Task: estimate the r2SCAN result for Au7 Bi2 [R-3m].
Answer: nearest-neighbour Au–Au distance 2.78 Å and Au–Bi nearest-neighbor distance 3.18 Å

Task: estimate the GFN1-xTB (tight binding) result for Ge1 Si5 Sn6 [P3m1] (under biaxial strain of +0.75% in the (11-20) plane).
Answer: volume 28 Å3/atom

Q: What does r2SCAN+rVV10 give for P4/nmm BiOF(001) with a Pm-3m CuAu₃(100) overlayer (remark: this method failed a lab check: work of separation)?
A: The work of separation is 0.730 J/m^2.

Task: estimate the r2SCAN+U result for Ba5Ho8Mn4O21 [I4/m].
Answer: VB1–VB2 splitting in the spin channel of the VBM 0.00 eV

Q: What does rMS-RPBEl give for Ag2 Al3 Au1 Zr3 [P-62m]?
A: The volume is 19 Å3/atom.

Q: What does HSE06 give for CeTe4Br6 [C2/m]?
A: The computed Eg (direct) is 1.24 eV, the computed band gap with SOC is 1.26 eV and the computed smallest direct gap including spin–orbit coupling (SOC) is 1.30 eV.

Q: What does HSE06 give for the (001) double perovskite strontium copper tungstate surface (CuWO₄ termination above O, from the bulk band edges)?
A: The surface electron affinity (EA) is 3.2 eV.

Q: What does r2SCAN give for Co1 Fe2 Si1 [Immm]?
A: The reflectance at a wavelength of 450 nm is 48 %, the reflectance at a wavelength of 550 nm is 51 %, the reflectance at a wavelength of 633 nm is 51 % and the reflectance at a wavelength of 650 nm is 52 %.

Task: estimate the r2SCAN result for Mg2HfZrN4 [P2/m].
Answer: incompressibility 193 GPa

Q: What does r2SCAN give for Mn1 Si1 Zr1 [Pnma]?
A: The free-carrier plasma frequency is 1.28 eV, the square root of the mean-square Fermi velocity is 2.08 ×10⁵ m/s, the bulk resistivity × electron mean free path is 64.9 ×10⁻¹⁶ Ω m², the lowest plasma frequency ωp is 1.09 eV, the Drude plasma energy (maximum over directions) is 1.53 eV and the ρλ along the most favorable axis is 50.1 ×10⁻¹⁶ Ω m².

Q: What does HSE06 give for Al1 Ir1 Nb1 Ti1 [F-43m] (remark: not the ground state)?
A: The E_f is -0.7 eV/atom.

Q: What does r2SCAN give for Heusler TiCu₂Al (under biaxial strain of -1.6% in the (001) plane)?
A: The volume is 13 Å3/atom.
Measurements on unstrained TiCu2Al (Fm-3m) find a volume of 13.66 Å³/atom (diffraction).

Q: What does r2SCAN give for C3 Hf4 P1 [R-3m]?
A: The volume is 14 Å3/atom.

Q: What does r2SCAN give for Al2 Au7 Cu2 [Immm]?
A: The computed band gap with SOC is 0.00 eV.

Task: estimate the r2SCAN+U result for Mg2 Mn1 O8 P2 [P2₁/c] (for T = 300 K).
Answer: κ_lat (a axis) 6.0 W/m-K, lattice thermal conductivity κl in the b direction 4.5 W/m-K and κ_lat (c axis) 6.1 W/m-K

Task: estimate the r2SCAN result for Fe1 Mo1 P1 [P-62m].
Answer: D(EF) 0.73 per eV per atom